Computed values

According to r2SCAN+U, FeSb(P2O7)2 (Pna2_1) has a mean Bader basin volume V_Bader of Fe of 7.6 Å^3, a mean Bader basin volume V_Bader of Sb of 8.4 Å^3, a mean Bader basin volume V_Bader of P of 2.8 Å^3 and a mean Bader basin volume V_Bader of O of 15.7 Å^3. At the r2SCAN+rVV10 level, CrB(021) [Cmcm] on WS2(0001) [P6_3/mmc] (remark: this method failed a lab check: work of separation) shows an ideal work of separation (W_sep) of 1.94 J m⁻². According to r2SCAN meta-GGA, SrNiAgGe2 (I-4m2) has a shortest Ag–Ge distance of 2.52 angstrom, a shortest Ni–Ge distance of 2.52 angstrom and a shortest Sr–Ge distance of 3.34 angstrom. According to r2SCAN meta-GGA, AlAs(110) with an Y2Au overlayer has a specific interface energy γi of -0.62 J m⁻². At the HSE06 hybrid DFT level, La2YIn3SeS5 (Cm) shows an atomic volume of 28.4 Å^3/atom. At the r2SCAN meta-GGA level, Sr3ZnAl3Ge2 (P-62m) shows a magnitude of the Zn quadrupole coupling constant of 0.596 MHz, a highest ν_NQR(Zn) of 0.179 MHz, an EFG tensor eigenvalue Vzz for Al of -0.57 ×10²¹ V/m², an asymmetry parameter of the electric field gradient at Al of 0.73, a magnitude of the Al quadrupole coupling constant of 2.02 MHz and a highest ν_NQR(Al) of 0.558 MHz. According to r2SCAN+DMFT at 600 K with a fixed double counting, paramagnetic, Ni3ZnB2 (C2/m) has a DMFT spectral gap in the paramagnetic state of 0.0 eV, a ratio of the DMFT effective mass to the band mass of 1.18, a DMFT electronic specific heat coefficient per formula unit of 4.8 mJ/(mol K²), a DMFT local moment μ_loc (instantaneous) of 1.029 Bohr magnetons and a long-lived local magnetic moment (DMFT) of 0.04 Bohr magnetons. According to PET-OMAD-S (machine-learned potential), Ta3Ga3B (Imm2) (remark: doubtful: the cell and its end members may not have kept one structure) has an E_mix (ref. Ta3B4 and Ta3Ga4, both Immm) of 157.9 meV atom⁻¹. According to PET-OMat-S (machine-learned potential), BaSe3 (C2/m) has an atomic volume of 30.3 Å^3/atom. Measurements on BaSe3 (P-421m) find a volume of 28.15 Å³/atom (diffraction). According to HSE06 + spin-orbit coupling, valence-band holes in Sr3Mg2Cu2Sb4 (P-3m1) has a S at carrier concentration 1e+18 cm⁻³ and T = 300 K of 310 μV/K, a S at carrier concentration 1e+19 cm⁻³ and T = 300 K of 136 μV/K and a S at carrier concentration 1e+20 cm⁻³ and T = 300 K of 33 μV/K. According to r2SCAN meta-GGA, PtCuAu6 (P4/mmm) has an imaginary part of the interband dielectric function at 3 eV of 8.9 and an imaginary part of the interband dielectric function at 5 eV of 5.3. At the r2SCAN+rVV10 level, C10H12Br4N2Pb (C2/m) shows a number of 2p electrons per nitrogen atom in filled states of 2.9, a N 2p-band center vs. VBM (occupied states) of -7.64 eV, a number of 1s electrons per hydrogen atom in filled states of 0.6, a H 1s-band center vs. VBM (occupied states) of -6.23 eV, a number of 6s electrons per lead atom in filled states of 2.0 and a Pb 6s-band center vs. VBM (occupied states) of -6.45 eV. According to r2SCAN meta-GGA, Zr2Pd2Ga3 (C2/m) has an EFG tensor eigenvalue Vzz for Zr of -3.03 ×10²¹ V/m², an asymmetry parameter of the electric field gradient at Zr of 0.50, a magnitude of the Zr quadrupole coupling constant of 12.9 MHz, a highest ν_NQR(Zr) of 3.71 MHz, an EFG tensor eigenvalue Vzz for Pd of 5.59 ×10²¹ V/m² and an asymmetry parameter of the electric field gradient at Pd of 0.35. According to r2SCAN+U, SrFeF4 (I4/mcm) has a shortest Fe–F distance of 1.98 angstrom and a shortest Sr–F distance of 2.50 angstrom. At the r2SCAN meta-GGA level, Ba2LaTaO6 (C2/m) shows a maximum polar-mode LO frequency ωLO of 660 cm⁻¹. At the DFT (PBEsol) level, ordered BaIn0.5Al1.5 (Cm) shows a calculated density of 4.768 g cm⁻³, a mean NN distance of 2.989 angstrom, a unit cell dimension a of 11.45 angstrom, a lattice constant b of 4.973 angstrom, a unit-cell edge length c of 7.879 angstrom and a lattice angle β of the conventional cell of 133.1 deg.